Task: estimate the r2SCAN result for a molybdenum-on-scandium substitution in rhombohedral Sc2SbTe in R-3m, rhombohedral (1 out of 14).
Answer: cell parameter a 4.164 Å, lattice constant c 20.23 Å, average of the 6 shortest interatomic distances from the doping site 2.910 Å and ΔV/V (per-atom volumes) -0.945 %

Q: What does r2SCAN give for a zinc-on-aluminum substitution (site 1 of 2) in orthorhombic In2GaAl3Sb6 in Pmm2, orthorhombic (1 out of 6)?
A: The cell parameter a is 4.434 Å, the b lattice parameter is 13.23 Å, the lattice constant c is 6.336 Å, the average of the 4 shortest interatomic distances from the doping site is 2.648 Å and the ΔV/V (per-atom volumes) is -0.540 %.

Task: estimate the r2SCAN result for a silver-on-zinc substitution in LiNbO3-type zinc metatitanate (with 12.5% silver).
Answer: cell parameter a 5.113 Å, lattice constant c 13.79 Å, average of the 6 shortest interatomic distances from the doping site 2.263 Å and ΔV/V (per-atom volumes) 1.493 %

Q: What does PBE give for KInSe2 in C2/c?
A: The cell parameter a is 11.668 Å, the b lattice parameter is 11.683 Å, the lattice constant c is 15.939 Å and the lattice angle β is 99.59 °.

Q: What does r2SCAN give for hexagonal TaCo6Si6 in P6/mmm, hexagonal?
A: The cell parameter a is 4.820 Å, the lattice constant c is 7.419 Å, the mass per unit volume is 7.821 g/cm3, the nearest-neighbor distance averaged over all atoms is 2.343 Å and the shortest interatomic contact is 2.316 Å.

Task: estimate the r2SCAN result for L12 TaCo3.
Answer: cell parameter a 3.600 Å, mass per unit volume 12.73 g/cm3, nearest-neighbor distance averaged over all atoms 2.546 Å, smallest first-neighbour distance of cobalt 2.546 Å and largest Co–ligand distance in the first coordination shell 2.546 Å
Experiment gives it a = 3.647 Å (α, Cu3Au type, metastable phase, X-ray diffraction) and a density of 12.25 g/cm³ (α, Cu3Au type, X-ray density, metastable phase, X-ray diffraction).

Q: What does r2SCAN give for orthorhombic TiMoGe in Pnma, orthorhombic (uniaxial strain ∥ [010]: +1%)?
A: The cell parameter a is 6.762 Å, the b lattice parameter is 3.432 Å, the lattice constant c is 8.205 Å, the mass per unit volume is 7.551 g/cm3, the nearest-neighbor distance averaged over all atoms is 2.571 Å and the smallest first-neighbour distance of germanium is 2.532 Å.

Q: What does HSE06 give for triclinic CaGe2O5 ((100) biaxial strain, ε = +2%)?
A: The cell parameter a is 5.421 Å, the b lattice parameter is 5.630 Å, the lattice constant c is 7.043 Å, the mass per unit volume is 4.682 g/cm3, the nearest-neighbor distance averaged over all atoms is 1.848 Å and the smallest first-neighbour distance of germanium is 1.754 Å.
Measurements on CaGe2O5 (P-1) find c = 6.862 Å (powder X-ray diffraction, on the paper's own axes). Measurements on unstrained CaGe2O5 (phase not stated) find a density of 4.86 g/cm³.